DFT results

When Ta3Au (Pm-3n) is measured, the volume is 17.78 Å³/atom (diffraction).
Q: What does PET-OMAD-S (machine-learned potential) give for Ta3Au intermetallic in Fm-3m?
A: The atomic volume is 17.3 Å³ per atom.

Q: What does DFT-LDA give for P substituting for N in In4AsN3 in P-43m (1 in 12) (remark: doubtful: it includes the strain energy of another functional's geometry)?
A: The energy of substitution is -0.24 eV.

Q: What does r2SCAN meta-GGA give for manganese lead oxide (MnPb8O) in Cm?
A: The atomic volume is 27.3 Å³ per atom.

Task: estimate the GGA-PBEsol result for PdTi in P4/mmm (on the lattice of PdCd) (remark: doubtful).
Answer: largest local magnetic moment (spin contribution) 0.004 μB

Task: estimate the r2SCAN meta-GGA result for Li2SiN2 in I-42d.
Answer: formation enthalpy -1.12 eV atom⁻¹

Task: estimate the LAK result for cesium potassium sodium phosphide (CsKNaP) in P-6m2.
Answer: density 2.70 g cm⁻³

When Ba (Im-3m) is measured, the volume is 63.44 Å³/atom (300 K, diffraction).
Task: estimate the GGA-PBEsol result for Ba in Im-3m.
Answer: atomic volume 58.0 Å³ per atom

Q: What does PET-MAD-S 1.6 (machine-learned potential) give for Sr2NBr in R-3m?
A: The formation enthalpy is -1.59 eV atom⁻¹.

Experimentally, PbF2 (Fm-3m) has a volume of 17.46 Å³/atom (diffraction).
Task: estimate the r2SCAN meta-GGA result for lead fluoride (PbF2) in Pmn2_1.
Answer: atomic volume 15.9 Å³ per atom

In experiments on SnS (orthorhombic, Pnma), the smallest direct gap is 1.3 eV (bulk).
Q: What does HSE06 hybrid DFT give for tin sulfide (SnS) in P2_1/m?
A: The theoretical minimum direct band gap is 1.16 eV.

Task: estimate the GGA-PBE result for bismuth iridium selenide (BiIrSe) in P2_13.
Answer: magnetic moment per atom 0.00 μB per atom

Task: estimate the PBEsol, with HSE06's band energies result for BaCdAsI in P-3m1 (carriers: electrons).
Answer: electron mobility along the highest-mobility axis (full matrix elements) 360 cm2/V·s, electron mobility perpendicular to the c axis in a tetragonal, trigonal or hexagonal crystal 360 cm2/V·s, electron mobility μn parallel to c (tetragonal, trigonal or hexagonal symmetry) 0 cm2/V·s, electron mobility weighted by the density-of-states effective mass to the power 3/2 68 cm2/V·s, momentum relaxation time τm of electrons 24 fs and abs(S) at ne = 10¹⁸ cm⁻³ (same model) 350 μV K⁻¹

Q: What does r²SCAN+rVV10 give for zirconium palladium antimonide (ZrPdSb) in Pnma?
A: The density is 9.07 g cm⁻³, the energy relative to competing phases is 7 meV/atom, the E_coh is 5.23 eV atom⁻¹ and the density of states at the Fermi level is 0.40 per eV per atom.

Q: What does GGA-PBE give for cesium cobalt oxide (Cs4CoO4) in I-4?
A: The density is 4.50 g cm⁻³ and the E_coh is 3.44 eV atom⁻¹.

Q: What does rev-vdW-DF2 give for AlBNAs in R3m?
A: The atomic volume is 12.5 Å³ per atom.

Q: What does r²SCAN+rVV10 give for lutetium ruthenium telluride (Lu7Ru2Te2) in Imm2 (remark: the magnetic order is undecided)?
A: The site magnetic moment (max.) is 0.17 μB, the magnetization is 0.05 T and the magnitude of the spin polarisation of the Fermi-level density of states is 15 %.

Q: What does GGA-PBEsol give for Hf2Ge in I4/mcm?
A: The B0 is 145 GPa.

Q: What does r²SCAN, for the best-conducting or the mean polarisation give for CaIn2Sn2 intermetallic in Cmmm?
A: The lowest plasmon energy for the electric field along the most conductive direction or averaged over directions is 12.75 eV.

Q: What does r2SCAN meta-GGA give for kesterite Cu2CdGeS4 in I-4?
A: The magnetic moment per atom is 0.00 μB per atom.

Q: What does RPBE give for ordered Sc0.5Ga0.5N in P3m1?
A: The formation enthalpy is -0.84 eV atom⁻¹.

Task: estimate the PET-OMAD-S (machine-learned potential) result for rock-salt NbC in Fm-3m (+1.2% uniaxial strain along [110]).
Answer: lowest Γ-point phonon frequency excluding acoustic modes (imaginary reported as negative) 511.1 1/cm

Q: What does r²SCAN+rVV10 give for thallium strontium tantalum oxide (Tl2SrTa2O7) in C2/m?
A: The magnetic moment per atom is 0.00 μB per atom.

Task: estimate the r²SCAN+rVV10 result for TlSbS2 in P-1 (no spin).
Answer: formation enthalpy -0.40 eV atom⁻¹

Q: What does GGA-PBEsol give for lanthanum palladium hydride (LaPdH4) in Cmcm?
A: The magnetic moment per atom is 0.00 μB per atom.

Task: estimate the r2SCAN meta-GGA result for N substituting for O in sodium thallium oxide (NaTlO2) in R-3m (1 in 14).
Answer: energy of substitution 4.69 eV

Task: estimate the PBE+D3(BJ) result for rock-salt BaS in Fm-3m.
Answer: me* 0.43 m_e

Task: estimate the PET-MAD-S 1.6 (machine-learned potential) result for In3Al2P3As2 in Imm2.
Answer: formation enthalpy -0.48 eV atom⁻¹

Q: What does PBE give for the Cu3Pd/Ir(111) system under conditions of 35 °C and 100 Pa (remark: counted from water less hydrogen)?
A: The O adsorbate energy is 0.67 eV.

Q: What does GGA-PBEsol give for a sheet of rhodium oxide (RhO2) (-2% biaxial strain in its plane)?
A: The lowest Γ-point phonon frequency excluding acoustic modes (imaginary reported as negative) is 477.7 1/cm.

Task: estimate the r²SCAN+rVV10 result for KCdSb in P63/mmc.
Answer: density 4.52 g cm⁻³, energy relative to competing phases 29 meV/atom and E_coh 2.17 eV atom⁻¹

Q: What does DFT-LDA give for PbHCl in P4/nmm?
A: The directionally averaged hole effective mass (harmonic mean) is 0.388 m_e.

Q: What does HSE06 hybrid DFT give for CuZnPS4 in I-4?
A: The theoretical band gap is 2.74 eV.